1. Ti-Ag-Zn-Ga compound TiAgZnGa in P4mm: PBEsol+DMFT electronic specific-heat coefficient γ 4.704 mJ/(mol K²)
2. SrLaNiRuO6 in Pc: r2SCAN+U isochoric molar heat capacity at 50 K 34 J/(mol K), isochoric molar heat capacity at 100 K 90 J/(mol K), isochoric molar heat capacity at 200 K 165 J/(mol K), isochoric molar heat capacity at 298 K 201 J/(mol K), isochoric molar heat capacity at 600 K 235 J/(mol K), isochoric molar heat capacity at 1000 K 244 J/(mol K)
3. Fe-Co-Al compound Fe₂CoAl₈ in C2/m: DFT (r2SCAN) distance to the convex hull 102 meV atom⁻¹, E_coh per atom 4.08 eV/atom, D(E_F) 0.33 per eV per atom, γ_band 8.5 mJ/(mol K²), calculated density 4.08 g cm⁻³
4. V₄ZnAsN₂ in P6̄m2: DFT (r2SCAN) distance to the convex hull 141 meV atom⁻¹, E_coh per atom 4.85 eV/atom, D(E_F) 0.55 per eV per atom, γ_band 10.32 mJ/(mol K²), calculated density 6.60 g cm⁻³
5. Cu-Co-Al compound Cu₅CoAl₄ in P4/mmm: PBEsol+DMFT electronic specific-heat coefficient γ 14.40 mJ/(mol K²)
6. nickel monotelluride (NiTe) in R3̄m, under uniaxial strain of -2% in the [11̄00] direction: PBEsol+DMFT electronic specific-heat coefficient γ 3.976 mJ/(mol K²)
7. BaIrZnGa2 in P4/mmm: DFT (r2SCAN) distance to the convex hull 0.0 meV atom⁻¹, E_coh per atom 3.82 eV/atom, D(E_F) 0.61 per eV per atom, γ_band 7.15 mJ/(mol K²), calculated density 7.78 g cm⁻³, formation energy E_f calculated with spin–orbit coupling (SOC) -0.553 eV/atom
8. ZrMoS₄ (zirconium molybdenum sulfide) in Pm: PBEsol+DMFT electronic specific-heat coefficient γ 12.306 mJ/(mol K²)
9. AuZnGe in F-43m: DFT (r2SCAN) distance to the convex hull 97 meV atom⁻¹, E_coh per atom 2.98 eV/atom, D(E_F) 0.27 per eV per atom, γ_band 1.92 mJ/(mol K²), calculated density 9.92 g cm⁻³, formation energy E_f calculated with spin–orbit coupling (SOC) -0.081 eV/atom
10. C15 CaNi₂: PBEsol+DMFT electronic specific-heat coefficient γ 11.190 mJ/(mol K²); vs observed: Sommerfeld coefficient 18 mJ/(mol K²) (by relaxation calorimetry, on a single crystal)
11. YScMn₂CSi₂ in Cm: PBEsol+DMFT electronic specific-heat coefficient γ 25.200 mJ/(mol K²)
12. Ag-Zn-Al compound Ag₄Zn₇Al in Cm: DFT (r2SCAN) distance to the convex hull 51 meV atom⁻¹, E_coh per atom 2.11 eV/atom, D(E_F) 0.23 per eV per atom, γ_band 6.6 mJ/(mol K²), calculated density 8.13 g cm⁻³
13. Ti₆In₂O (titanium indium oxide) in P3̄m1, input structure in space group C2/m: PBEsol+DMFT electronic specific-heat coefficient γ 31.887 mJ/(mol K²)
14. W-Pd-Ag compound WPd₄Ag in Pmmm: DFT (r2SCAN) distance to the convex hull 33 meV atom⁻¹, E_coh per atom 4.60 eV/atom, D(E_F) 0.50 per eV per atom, γ_band 7.02 mJ/(mol K²), calculated density 13.02 g cm⁻³, formation energy E_f calculated with spin–orbit coupling (SOC) -0.050 eV/atom
15. K₅Pr₄Si₄O₁₆F in I4̄: DFT (r2SCAN) isochoric molar heat capacity at 50 K 99 J/(mol K), isochoric molar heat capacity at 100 K 276 J/(mol K), isochoric molar heat capacity at 200 K 465 J/(mol K), isochoric molar heat capacity at 298 K 564 J/(mol K), isochoric molar heat capacity at 600 K 684 J/(mol K), isochoric molar heat capacity at 1000 K 723 J/(mol K)
16. Magnéli phase W₁₀O₂₉: DFT (r2SCAN) distance to the convex hull 4 meV atom⁻¹, E_coh per atom 6.46 eV/atom, D(E_F) 0.10 per eV per atom, γ_band 9.0 mJ/(mol K²), calculated density 7.10 g cm⁻³, formation energy E_f calculated with spin–orbit coupling (SOC) -2.296 eV/atom; vs observed: density 7.15 g/cm³ (β-tungsten oxide (WO2.9), monoclinic), formation enthalpy -16200 kJ/mol for W20O58, or -2.15 eV/atom (monoclinic)
17. HfRu₂B₂ (hafnium ruthenium boride) in I4/mmm: PBEsol+DMFT electronic specific-heat coefficient γ 6.780 mJ/(mol K²)
18. Co-Pt compound Co₂Pt in P3̄m1, under biaxial strain of +2% in the (0001) plane, other dimensions fixed: PBEsol+DMFT electronic specific-heat coefficient γ 59.34 mJ/(mol K²)
19. LiSr4Tl3 in R-3m: DFT (r2SCAN) distance to the convex hull 2 meV atom⁻¹, E_coh per atom 2.29 eV/atom, D(E_F) 0.49 per eV per atom, γ_band 9.28 mJ/(mol K²), calculated density 5.90 g cm⁻³, formation energy E_f calculated with spin–orbit coupling (SOC) -0.458 eV/atom
20. Nb₆FeAs₂ (niobium iron arsenide) in P6̄2m, (101̄0) surface plane, 6.1 Å thin film: PBEsol+DMFT electronic specific-heat coefficient γ 25.317 mJ/(mol K²)
21. Ba3NiO5 in I4/mcm: r2SCAN+U distance to the convex hull 68 meV atom⁻¹, D(E_F) 0.32 per eV per atom, γ_band 6.66 mJ/(mol K²), calculated density 5.98 g cm⁻³
22. YSc2Ni2 in Cmc21: DFT (r2SCAN) distance to the convex hull 74 meV atom⁻¹, E_coh per atom 4.59 eV/atom, D(E_F) 0.94 per eV per atom, γ_band 11.10 mJ/(mol K²), calculated density 5.01 g cm⁻³
23. rock-salt yttrium monoselenide (YSe) in Fm3̄m: DFT (PBEsol) coefficient of linear expansion at 300 K averaged over the three principal axes 13.17 10⁻⁶/K, Gruneisen gamma at 300 K 1.978, isobaric heat capacity C_p at T = 300 K 49.64 J/(mol K), third-law entropy at 298.15 K 75.22 J/(mol K)
24. Ca-Ni-Pd compound Ca₃Ni₂Pd₇ in R3̄m: DFT (r2SCAN) distance to the convex hull 64 meV atom⁻¹, E_coh per atom 4.17 eV/atom, D(E_F) 0.53 per eV per atom, γ_band 14.9 mJ/(mol K²), calculated density 7.73 g cm⁻³
25. Bi₆SnSe₁₀ (bismuth tin selenide) in R3̄m: r2SCAN+rVV10 isochoric molar heat capacity at 50 K 224 J/(mol K), isochoric molar heat capacity at 100 K 350 J/(mol K), isochoric molar heat capacity at 200 K 403 J/(mol K), isochoric molar heat capacity at 298 K 415 J/(mol K), isochoric molar heat capacity at 600 K 422 J/(mol K), isochoric molar heat capacity at 1000 K 423 J/(mol K)
26. ordered Al₀.₅Ga₀.₅N in Pmc2₁: DFT (PBEsol) min. optical phonon freq. at Γ (imag. as negative) 140.1 cm⁻¹, coefficient of linear expansion at 300 K averaged over the three principal axes 3.407 10⁻⁶/K, Gruneisen gamma at 300 K 0.796, isobaric heat capacity C_p at T = 300 K 33.12 J/(mol K), third-law entropy at 298.15 K 26.82 J/(mol K)
27. Sc-Ga-Al compound Sc₃GaAl in Cmcm: DFT (r2SCAN) distance to the convex hull 83 meV atom⁻¹, E_coh per atom 4.15 eV/atom, D(E_F) 0.47 per eV per atom, γ_band 5.50 mJ/(mol K²), calculated density 3.82 g cm⁻³
28. FeRh3Sb8 in P2/m: DFT (r2SCAN) distance to the convex hull 79 meV atom⁻¹, E_coh per atom 3.79 eV/atom, D(E_F) 0.23 per eV per atom, γ_band 6.6 mJ/(mol K²), calculated density 8.35 g cm⁻³, formation energy E_f calculated with spin–orbit coupling (SOC) -0.339 eV/atom
29. Li₂PdF₃Br in Amm2: PBEsol+DMFT electronic specific-heat coefficient γ 31.773 mJ/(mol K²)
30. Sc₂Ni₄GaGe₃ (scandium nickel gallium germanide) in P4̄m2: DFT (r2SCAN) distance to the convex hull 51 meV atom⁻¹, E_coh per atom 4.72 eV/atom, D(E_F) 0.55 per eV per atom, γ_band 13.0 mJ/(mol K²), calculated density 6.91 g cm⁻³
31. aurivilliusite (Hg₂OI): r2SCAN+rVV10 isochoric molar heat capacity at 50 K 55.2 J/(mol K), isochoric molar heat capacity at 100 K 71.6 J/(mol K), isochoric molar heat capacity at 200 K 86.0 J/(mol K), isochoric molar heat capacity at 298 K 92.0 J/(mol K), isochoric molar heat capacity at 600 K 97.6 J/(mol K), isochoric molar heat capacity at 1000 K 98.8 J/(mol K)
32. Nd-Ni-Al compound NdNiAl in P6̄2m: DFT (r2SCAN) vibrational contribution to the entropy at 50 K 12.0 J/(mol K), vibrational contribution to the entropy at 100 K 38.1 J/(mol K), vibrational contribution to the entropy at 200 K 79.2 J/(mol K), vibrational contribution to the entropy at 298 K 106.5 J/(mol K), vibrational contribution to the entropy at 600 K 157.2 J/(mol K), vibrational contribution to the entropy at 1000 K 195.0 J/(mol K)